Crystal & Symmetry & Case & Method & Remark & Result & measured \\
\hline
LaMgCu$_2$Si$_2$ & P-3m1, No. 164 & - & r2SCAN & metallic, and in good metals electrons carry most of the heat & bulk modulus divided by modulus of rigidity 1.51; P-wave velocity V$_P$ 5.75 km s⁻¹; shear wave velocity 3.41 km s⁻¹; Debye sound velocity v$_D$ 3.78 km s⁻¹; Debye temperature 431 K; minimum lattice thermal conductivity 1.0 W m-1 K-1 & - \\
Li$_2$InAlSe$_4$ & I-42m, No. 121 & - & PBEsol & - & formation energy per atom -0.94 eV per atom & - \\
K$_4$PbO$_4$ & P-1, No. 2 & - & r2SCAN & - & ε(0) 7.7 & - \\
Ca$_3$Nb$_4$O$_{12}$F$_2$ & R-3m, No. 166 & - & r2SCAN & - & m$_h$* (ab plane) 1.6 m₀ & - \\
In$_4$Se$_3$ & Pnnm, No. 58 & - & vdW-DF3-opt2 & - & longitudinal elastic wave velocity 3.03 km s⁻¹; transverse sound velocity v$_t$ 1.68 km s⁻¹; Debye temperature 182 K & longitudinal speed of sound = 3.15 km/s (polycrystal, ultrasonic measurement), transverse speed of sound = 1.81 km/s (polycrystal, ultrasonic measurement), Debye temperature = 198 K (from elastic constants, ultrasonic pulse-echo) \\
InAsSe3 & C2/m & - & r2SCAN+rVV10 & - & elastic constant C$_{11}$ 18.2 GPa; elastic constant C$_{12}$ 8.4 GPa; elastic constant C$_{13}$ 17.0 GPa; elastic constant C$_{22}$ 108 GPa; elastic constant C$_{23}$ 9.7 GPa; elastic constant C$_{33}$ 19.7 GPa & - \\
ZnS2O7 & P-1 & electrons & HSE06 + SOC & - & maximum power factor divided by relaxation time at 300 K 3.1 ×10¹⁰ W/(m K² s); maximum power factor divided by relaxation time at 600 K 8.5 ×10¹⁰ W/(m K² s); maximum power factor divided by relaxation time at 900 K 15 ×10¹⁰ W/(m K² s) & - \\
RbCeZn$_2$Br$_8$ & R-3, No. 148 & - & r2SCAN+U & - & opposite-spin valence band edge below the VBM 0.27 eV; spin splitting between the conduction band edges 0.85 eV & - \\
SiO$_2$(001) [I-42d] deposited on GaAs(100) & - & - & r2SCAN+rVV10 & - & minimum interfacial distance 1.85 Å & - \\
CsRbPtC2 & P3m1 & - & rev-vdW-DF2 & - & computed minimum vertical band gap 1.171 eV & - \\
CuZn$_2$GaTe$_4$ & I-42m, No. 121 & - & r2SCAN & - & ordinary index of refraction n$_o$ (E ⊥ c) 3.077; refractive index n$_c$ (E ∥ c) 3.047 & - \\
Si-I & - & holes & HSE06 + SOC & - & Seebeck coefficient S at T = 300 K and doping concentration 1e+18 cm⁻³ 504 μV/K; Seebeck coefficient S at T = 300 K and doping concentration 1e+19 cm⁻³ 310 μV/K; Seebeck coefficient S at T = 300 K and doping concentration 1e+20 cm⁻³ 140 μV/K; Seebeck coefficient S at T = 300 K and doping concentration 1e+21 cm⁻³ 35 μV/K & - \\
Sc2Ni2Be & C2/c & - & r2SCAN & - & width of the energy range where the principal components of Re ε differ in sign 0.00 eV; mean ε2 over 800–2500 nm (interband only, no Drude term) 44 & - \\
Li$_2$PbMg$_3$O$_6$ & C2/m, No. 12 & - & r2SCAN & - & first-order pressure coefficient of the electronic gap 41.9 meV/GPa; computed bandgap volume deformation potential α$_V$ -5.41 eV; computed derivative of the smallest direct gap with respect to ln V -5.86 eV; bulk modulus (K) 129 GPa & - \\
In$_2$SbTe & P4/mmm, No. 123 & (110) slab & r2SCAN+rVV10 & - & surface energy 0.42 J m-2 & - \\
MgZn$_2$S$_3$ & Imm2, No. 44 & with the lattice vectors of MgZn$_2$Se$_3$ & r2SCAN & - & computed minimum vertical band gap 2.426 eV & - \\
WCrAl & Pnma, No. 62 & - & r2SCAN & - & computed electronic band gap E$_g$ with SOC included 0.00 eV & - \\
AlTi$_2$VO$_6$ & P1, No. 1 & - & r2SCAN+U & - & aluminum phonon band centre 401 1/cm; titanium phonon band centre 290 1/cm; vanadium phonon band centre 263 1/cm; oxygen phonon band centre 453 1/cm & - \\
LiAgIn$_2$S$_4$ & I-42m, No. 121 & - & HSE06 & - & computed E$_g$^dir 2.13 eV; computed electronic band gap E$_g$ with SOC included 2.11 eV & - \\
MgTi$_2$O$_4$ spinel & Fd-3m, No. 227 & (110) biaxial strain, ε = +1% & PBEsol & - & lowest zone-centre optic mode frequency (negative when imaginary) 171.2 1/cm & - \\
Hf$_2$Ni$_3$AuAl$_2$ & P3m1, No. 156 & - & r2SCAN & - & Hf 5d orbital occupancy per atom 3.1; normalized first moment of the occupied Hf 5d projected density of states about E$_F$ -2.72 eV; Ni 3d orbital occupancy per atom 8.8; normalized first moment of the occupied Ni 3d projected density of states about E$_F$ -2.23 eV; Au 5d orbital occupancy per atom 9.4; normalized first moment of the occupied Au 5d projected density of states about E$_F$ -5.99 eV & - \\
YHfCo$_4$ & F-43m, No. 216 & - & r2SCAN & - & d$_{NN}$(Co–Co) 2.47 Å; shortest Hf–Co bond length 2.91 Å; shortest Y–Co bond length 2.91 Å & - \\
AsO$_2$ & Pnma, No. 62 & - & r2SCAN+rVV10 & - & vib. free energy (50 K) 74 meV per atom; vib. free energy (100 K) 72 meV per atom; vib. free energy (200 K) 62 meV per atom; vib. free energy (298 K) 45 meV per atom; vib. free energy (600 K) -43 meV per atom; vib. free energy (1000 K) -213 meV per atom & - \\
TaMnNiPt & Pmmm, No. 47 & - & r2SCAN + SOC & - & spin magnetization 0.41 T & - \\